r2SCAN predicts that Ir2ScLu2 (space group R-3) has an E_f of -0.9 eV atom⁻¹.

optB88-vdW predicts that rock-salt TiB (space group Fm-3m) has a bulk modulus B_0 of 173 GPa.

revPBE+D3 gives Cd2AsI (space group P3m1) (remark: doubtful: the gap is so narrow that the bands may be crossed or inverted) a calculated minimum direct band gap of 0.065 eV.

r2SCAN gives ScMgCsF6 (space group Imma) an occupied Cs p-band center of -4.86 eV.

rev-vdW-DF2 predicts that B1 TiC has a volume per atom of 10 Å^3/atom. Measurements on TiC (Fm-3m) find a volume of 10.13 Å³/atom (diffraction).

PBEsol predicts that Zr5Na4S11 (space group P2/m) has a crystal density of 3.31 g cm⁻³ and a DOS at the Fermi level of 0.28 per eV per atom.

r2SCAN predicts that Sn3In3Y2 (space group Pmmm) has a crystal density of 7.21 g cm⁻³, a formation energy ΔE_cp relative to the most competing phases of 26 meV per atom, a crystal binding energy relative to isolated atoms of 3.63 eV atom⁻¹ and a DOS at the Fermi level of 0.43 per eV per atom.

PBE predicts that NiTi2 (space group Fddd) has a calculated E_gap of 0.0 eV.